DFT results

[r2SCAN] Cd6S5Te in P3m1, trigonal (remark: without LO-TO splitting): highest Γ-point phonon frequency = 291 cm-1
[PBEsol] HgMgSe2 in P3m1, trigonal: wavenumber of the lowest-lying optical phonon at the Brillouin zone centre (negative if imaginary) = 19.48 cm-1
[r2SCAN + spin-orbit coupling] CoMoNi2 in Cmcm, orthorhombic: orbital magnetic moment of cobalt with spins along the b axis = 0.055 μB, m_L(Mo) with spins along the a direction = -0.008 μB, m_L(Ni) with spins along the a direction = 0.009 μB
[r2SCAN] Al3Cu2Ti in Cmmm, orthorhombic: volume-normalized absorption cross section of a small nanosphere in water (400–700 nm) = 13 μm²/μm³, volume-normalized absorption cross section of a small nanosphere in water (700–1350 nm) = 6.1 μm²/μm³
[r2SCAN] IrPdY2 in P4/mmm, tetragonal: cell volume per atom = 21 Å³/atom
[PET-OMat-S (machine-learned potential)] Pb3Se2Sn2Te3 in R-3m, rhombohedral: bulk modulus = 42 GPa
[r2SCAN+D4] Be2Se5Zn3 in R3m, rhombohedral, neutral point defect Be_Zn (site 2 of 3), relative to the pure elements, supercell of 40 atoms: energy of formation = -0.2 eV
[r2SCAN] Nb12Ga3Ge in Pmmm: Drude plasma frequency = 3.61 eV, Fermi-surface rms average of v_F = 2.31 ×10⁵ m/s, figure of merit ρ_0λ = 9.55 ×10⁻¹⁶ Ω m², minimum unscreened plasma frequency = 3.51 eV, maximum plasma frequency = 3.67 eV, ρ_0λ along the best axis = 9.24 ×10⁻¹⁶ Ω m²
[PBE0, of the electrons alone, at long wavelengths] F15Hf2LuZn2 in R3c, rhombohedral: refractive index (RI) = 1.407, linear birefringence = 0.001
[rVV10] CrPS3Te in C2/m, monoclinic, nanosheet, 1 ML: magnetization M = 0.5 μB per atom
[r2SCAN] Ag2GaGeLa in P4/nmm, tetragonal: ρλ along the worst axis = 24.4 ×10⁻¹⁶ Ω m²
[r2SCAN with HSE06 band edges] AsGa, point defect C_i, defect formation energy minimized over growth conditions: formation energy ΔE_f with the Fermi level at the center of the bandgap = 4.84 eV
[HSE06] X2 phase O5SiY2, point defect As_Si: trap level E_t − E_v (+1/-1) = 4.18 eV, trap depth E_c − E_t (+1/-1) = 2.32 eV, trap level E_t − E_v (-1/-3) = 5.35 eV, trap depth E_c − E_t (-1/-3) = 1.15 eV
[PET-OMat-S+D3(BJ) (machine-learned potential)] bismuthinite (Bi2S3), strained +1.2% in shear between [010] and [100]: wavenumber of the lowest-lying optical phonon at the Brillouin zone centre (negative if imaginary) = 26.43 cm-1
[HSE06] AlSb, Al 2p3/2 core level: binding energy relative to the valence band maximum = 72.92 eV
[WC] InMo3 in Pm-3n, cubic: wavenumber of the lowest-lying optical phonon at the Brillouin zone centre (negative if imaginary) = 90.37 cm-1
[r2SCAN+D3(BJ)] Pt2SSe4TaTe in Cm, monoclinic: ρ = 8.725 g/cc, average nearest-neighbor distance = 2.499 Å, cell length a = 13.57 Å, lattice parameter b = 3.614 Å, c-axis lattice parameter = 8.415 Å, conventional unit cell angle β = 105.0 deg
[r2SCAN] Bi2Ge2MnPt7 in I4/mmm, tetragonal: single-crystal elastic constant C11 = 189 GPa, single-crystal elastic constant C12 = 120 GPa, single-crystal elastic constant C13 = 93.0 GPa, single-crystal elastic constant C33 = 205 GPa, single-crystal elastic constant C44 = 31.3 GPa, single-crystal elastic constant C66 = 84.5 GPa
[HSE06, as a correction to r2SCAN+rVV10] F8K2Re(011) slab in Pnma, orthorhombic (remark: about 1.5 eV more on a face of like energy): surface HSE06 ionization potential = 6.89 eV, electron affinity χ of the lowest-energy surface calculated with HSE06 = 3.65 eV
[r2SCAN] FeGa2SrZn in P4/mmm, tetragonal: average partial charge on strontium by Bader partitioning = 1.36 e, average partial charge on iron by Bader partitioning = -0.38 e, average partial charge on zinc by Bader partitioning = -0.26 e, average partial charge on gallium by Bader partitioning = -0.36 e
[r2SCAN] Ta6NbPt in Amm2: perceptual lightness L* = 83, colour parameter a* = 0.00, b* = 5, CIELAB chroma C* = 5
[r2SCAN] Al5Rh2 in P63/mmc, hexagonal: mean vibrational wavenumber of the Rh sublattice = 166 cm-1, mean vibrational wavenumber of the Al sublattice = 269 cm-1
[rVV10] BaSn5 in P6/mmm, hexagonal: v_L = 2.92 km s⁻¹, S-wave velocity V_S = 1.47 km s⁻¹, Debye temperature = 153 K; vs experiment: Debye temperature = 182 K (roughly, from the low-temperature heat capacity, on a single crystal)
[r2SCAN+rVV10] BiHgLi2 in I4/mmm, tetragonal: E_form = -0.4 eV/atom
[r2SCAN] O7Sc2Si2 in P21/c, monoclinic: cell volume per atom = 11 Å³/atom; vs experiment: O7Sc2Si2 (C2/m): volume = 11.47 Å³/atom (diffraction)
[r2SCAN shifted to the HSE06 gap] CdCu2S2Se2Sn in Fmm2, orthorhombic: calculated absorption threshold measured from the band-gap energy = 0.03 eV, E_onset (direct absorption, α = 10/μm) = 1.82 eV, direct contribution to the absorption coefficient at 589 nm = 18 per μm, ideal solar conversion efficiency of a 0.5 micron thick PV cell without phonon-assisted absorption = 27.4 %
[r2SCAN+rVV10] Cs4GeS4 in P42/nmc, tetragonal: energy separation ΔE to the next valence band = 0.00 eV
[PET-MAD-S 1.6 (machine-learned potential)] HfMgPdZr in P4mm, tetragonal: elastic tensor component C44 = 64.09 GPa, Poisson's ratio (Hill) = 0.284, polycrystalline longitudinal elastic wave velocity v_l = 4.054 km s⁻¹, aggregate shear-wave velocity V_S = 2.225 km s⁻¹, θ_D from the mean sound velocity = 271.8 K
[r2SCAN and HSE06] CuGa2O(SeO3)3 in Pmna (remark: has imaginary modes): static dielectric constant κ = 10
[r2SCAN] Ag7SeS2F2 in Imm2: V_zz at the Se nucleus = -15.9 ×10²¹ V/m², EFG asymmetry parameter η at the Se site = 0.01, V_zz at the S nucleus = 2.32 ×10²¹ V/m², EFG asymmetry parameter η at the S site = 0.60, abs(C_Q) for S = 3.89 MHz, highest ν_NQR(S) = 2.06 MHz
[r2SCAN] Ca2GaIr2Sn3 in Cm, monoclinic: real part of the dielectric function at 633 nm = 0.02, ε_2 at 633 nm = 14
[r2SCAN] CuLaPd in C2/m, monoclinic: Drude plasma frequency = 3.53 eV, Fermi-surface rms average of v_F = 4.05 ×10⁵ m/s, figure of merit ρ_0λ = 17.8 ×10⁻¹⁶ Ω m², minimum unscreened plasma frequency = 3.23 eV, maximum plasma frequency = 3.91 eV, ρ_0λ along the best axis = 14.6 ×10⁻¹⁶ Ω m²